Within r²SCAN, monoclinic Ba2 Nb1 O6 Tl1 (C2/m) is found to have a volume of 15.0 Å³ per atom.
Ti7NbN8 (P63/mmc) was studied in r²SCAN, where its volume equals 9.6 Å³ per atom.
orthorhombic N3 Sc2 Ti1 (Cmmm) was studied in r2SCAN+SOC, where its volume equals 10.7 Å³ per atom.
orthorhombic Ba1 S4 Zr2 (Cmcm) was studied in r²SCAN, where its volume equals 22.7 Å³ per atom.
tetragonal La2 O2 Se1 (I4/mmm) was studied in PET-OMat-S (machine-learned potential), where its volume equals 20.9 Å³ per atom. In the lab, La2 O2 Se1 (P-3m1) shows a volume of 20.44 Å³/atom (diffraction).
tetragonal As3 In1 Pt4 Sr2 (P-4m2) was studied in r²SCAN, where its volume equals 20.7 Å³ per atom.
Within r²SCAN, orthorhombic Cl1 Mg2 O4 P1 (Pna21) is found to have a volume of 13.0 Å³ per atom.
layered LiCrO2 was studied in vdW-DF-cx, where its volume equals 8.8 Å³ per atom. As measured, it has a volume of 8.76 Å³/atom (diffraction).
rhombohedral Cd2 In2 Se5 (R3m) (spin polarization neglected) was studied in r2SCAN+rVV10, where its volume equals 27.6 Å³ per atom.
trigonal Al1 As3 In3 N1 (P3m1) ((0001) plane strained biaxially by +2.4%) was studied in TM, where its volume equals 24.0 Å³ per atom.
Within r2SCAN0, orthorhombic Be1 Cl4 Li2 (Pnma) is found to have a volume of 18.6 Å³ per atom.
orthorhombic Am1 Ba1 Ga4 O8 (Imm2) was studied in r²SCAN, where its volume equals 14.7 Å³ per atom.